compound, space group, experiment, theory, remark, result
HfTi2Ni3PdAs4, No. 6, -, DFT-r2SCAN, -, E_above_hull 20 meV atom⁻¹; cohesive energy (E_coh) 4.88 eV atom⁻¹; DOS at the Fermi level 0.18 per eV per atom; bare linear specific-heat coefficient γb 4.7 mJ/(mol K²); calculated density 8.39 g/cm^3; DFT+SOC formation energy -0.765 eV atom⁻¹
KTl2Np3S8, No. 160, -, r2SCAN+rVV10, -, E_above_hull 121 meV atom⁻¹; cohesive energy (E_coh) 4.58 eV atom⁻¹; DOS at the Fermi level 0.28 per eV per atom; bare linear specific-heat coefficient γb 9.2 mJ/(mol K²); calculated density 5.54 g/cm^3; DFT+SOC formation energy -1.344 eV atom⁻¹
NiIr3Ge4, Pm, -, DFT-r2SCAN, -, E_above_hull 0.0 meV atom⁻¹; cohesive energy (E_coh) 5.53 eV atom⁻¹; DOS at the Fermi level 0.31 per eV per atom; bare linear specific-heat coefficient γb 5.76 mJ/(mol K²); calculated density 12.72 g/cm^3; DFT+SOC formation energy -0.321 eV atom⁻¹
"amorphous Co-Fe-Zr-Si alloy (27 at.% Fe, 14 at.% Zr and 6 at.% Si, balance Co)", -, -, DFT-r2SCAN, a learned potential made the glass; some cells are partly ordered, vibrational entropy at 300 K 3.67 k_B per atom; zero-point vibrational energy (ZPVE) 35.6 meV atom⁻¹
Ti2Fe2IrPtAl2, No. 115, -, DFT-r2SCAN, -, E_above_hull 1 meV atom⁻¹; cohesive energy (E_coh) 5.60 eV atom⁻¹; DOS at the Fermi level 0.23 per eV per atom; bare linear specific-heat coefficient γb 4.32 mJ/(mol K²); calculated density 9.93 g/cm^3; DFT+SOC formation energy -0.762 eV atom⁻¹
KNbS2, No. 11, -, "self-consistent phonons (a learned potential corrected by r2SCAN, on DFT's structure as the potential relaxed it when warm)", -, "lowest temperature of dynamical stability from SCPH with an r2SCAN-corrected MLIP 0.0 K; anharmonicity measure σ^A at 300 K without zero-point motion (SCPH, r2SCAN-corrected potential) 0.20; static-limit frequency of the lowest-lying mode that doubles the unit cell, from SCPH at 300 K with a machine-learned potential corrected to the r2SCAN level 48 cm-1; static ω(Γ) of the lowest optical branch at T = 300 K (SCPH, ML potential corrected to r2SCAN) 83 cm-1; SCPH lowest static phonon frequency of the superlattice at 300 K with an interatomic potential corrected to the r2SCAN level 48 cm-1; S_vib (300 K, SCPH, r2SCAN-corrected MLIP) 113.6 J/(mol K)"
RhAl3, No. 194, -, PBEsol+DMFT, -, Sommerfeld coefficient γ 1.692 mJ/(mol K²)
TmBe13, No. 226, density = 3.589 g/cm³ (X-ray density), DFT-r2SCAN, -, E_above_hull 0.0 meV atom⁻¹; DOS at the Fermi level 0.17 per eV per atom; bare linear specific-heat coefficient γb 5.7 mJ/(mol K²); calculated density 3.65 g/cm^3
FePd5Zn2, No. 55, -, DFT-r2SCAN, -, E_above_hull 24 meV atom⁻¹; cohesive energy (E_coh) 3.88 eV atom⁻¹; DOS at the Fermi level 0.37 per eV per atom; bare linear specific-heat coefficient γb 6.96 mJ/(mol K²); calculated density 10.44 g/cm^3
Co5Pd, No. 164, -, PBEsol+DMFT, -, Sommerfeld coefficient γ 108.54 mJ/(mol K²)
TiMo3, Fm-3m, -, DFT-r2SCAN, -, softest optical mode frequency at q = 0 (negative if unstable) 205.7 cm-1; mean coefficient of linear thermal expansion at T = 300 K 5.984 10⁻⁶/K; heat-capacity-weighted average of the mode Grüneisen parameters at 300 K 1.653; molar heat capacity at constant pressure and 300 K 94.80 J/(mol K); absolute entropy at 298.15 K 112.48 J/(mol K)
Zr4RhPt, No. 65, -, DFT-r2SCAN, -, E_above_hull 31 meV atom⁻¹; cohesive energy (E_coh) 6.33 eV atom⁻¹; DOS at the Fermi level 0.61 per eV per atom; bare linear specific-heat coefficient γb 8.64 mJ/(mol K²); calculated density 9.35 g/cm^3; DFT+SOC formation energy -0.675 eV atom⁻¹
FeCo2Pt, No. 139, -, DFT-r2SCAN, -, E_above_hull 99 meV atom⁻¹; cohesive energy (E_coh) 5.06 eV atom⁻¹; DOS at the Fermi level 0.71 per eV per atom; bare linear specific-heat coefficient γb 6.68 mJ/(mol K²); calculated density 12.32 g/cm^3; DFT+SOC formation energy -0.107 eV atom⁻¹
ScAl3Ir4, No. 229, -, DFT-PBEsol, -, mean coefficient of linear thermal expansion at T = 300 K 7.828 10⁻⁶/K; heat-capacity-weighted average of the mode Grüneisen parameters at 300 K 2.022; molar heat capacity at constant pressure and 300 K 182.88 J/(mol K); absolute entropy at 298.15 K 221.68 J/(mol K)
CaCoP4O12, No. 15, -, r2SCAN+U, -, molar heat capacity at constant volume at 50 K 45 J/(mol K); molar heat capacity at constant volume at 100 K 117 J/(mol K); molar heat capacity at constant volume at 200 K 221 J/(mol K); molar heat capacity at constant volume at 298 K 284 J/(mol K); molar heat capacity at constant volume at 600 K 382 J/(mol K); molar heat capacity at constant volume at 1000 K 421 J/(mol K)
V, Im-3m, "heat capacity = 25.6 J/(mol K) (bcc, 298 K)", DFT-r2SCAN, -, isobaric heat capacity at 300 K 24.8 J/(mol K); mass-specific heat capacity at 300 K 0.486 J/g·K; electronic specific heat Cel 1.2 J/(mol K)
ScZr2Zn9, R-3m, -, DFT-r2SCAN, -, E_above_hull 11 meV atom⁻¹; cohesive energy (E_coh) 2.71 eV atom⁻¹; DOS at the Fermi level 0.44 per eV per atom; bare linear specific-heat coefficient γb 12.4 mJ/(mol K²); calculated density 7.02 g/cm^3
chalcopyrite AgGaSe2, I-42d, -, "r2SCAN+rVV10, harmonic, at constant volume", -, r²SCAN-calculated harmonic lattice heat capacity Cv at 298 K 95.2 J/(mol K)
La2Mg6Ga3, P-62m, -, DFT-r2SCAN, -, E_above_hull 76 meV atom⁻¹; cohesive energy (E_coh) 2.74 eV atom⁻¹; DOS at the Fermi level 0.53 per eV per atom; bare linear specific-heat coefficient γb 13.8 mJ/(mol K²); calculated density 3.93 g/cm^3
Sr2Pt2Sb, No. 15, -, r2SCAN+rVV10, -, E_above_hull 59 meV atom⁻¹; cohesive energy (E_coh) 4.78 eV atom⁻¹; DOS at the Fermi level 0.46 per eV per atom; bare linear specific-heat coefficient γb 5.45 mJ/(mol K²); calculated density 9.36 g/cm^3; DFT+SOC formation energy -0.959 eV atom⁻¹
Fe4Ni4Rh5, No. 87, -, DFT-r2SCAN, -, E_above_hull 79 meV atom⁻¹; cohesive energy (E_coh) 5.04 eV atom⁻¹; DOS at the Fermi level 0.63 per eV per atom; bare linear specific-heat coefficient γb 19.2 mJ/(mol K²); calculated density 9.91 g/cm^3
Sr3CaZn, No. 12, -, DFT-r2SCAN, -, E_above_hull 48 meV atom⁻¹; cohesive energy (E_coh) 1.84 eV atom⁻¹; DOS at the Fermi level 0.80 per eV per atom; bare linear specific-heat coefficient γb 9.35 mJ/(mol K²); calculated density 2.68 g/cm^3
rock-salt RbI, -, "standard entropy = 118 J/(mol K) (298.15 K, evaluated compilation)", r2SCAN+rVV10, -, vibrational contribution to the entropy at 50 K 32.0 J/(mol K); vibrational contribution to the entropy at 100 K 61.8 J/(mol K); vibrational contribution to the entropy at 200 K 95.0 J/(mol K); vibrational contribution to the entropy at 298 K 114.8 J/(mol K); vibrational contribution to the entropy at 600 K 149.4 J/(mol K); vibrational contribution to the entropy at 1000 K 175.0 J/(mol K)
BaAgP, No. 194, -, DFT-r2SCAN, -, absolute entropy at 298.15 K 122.40 J/(mol K)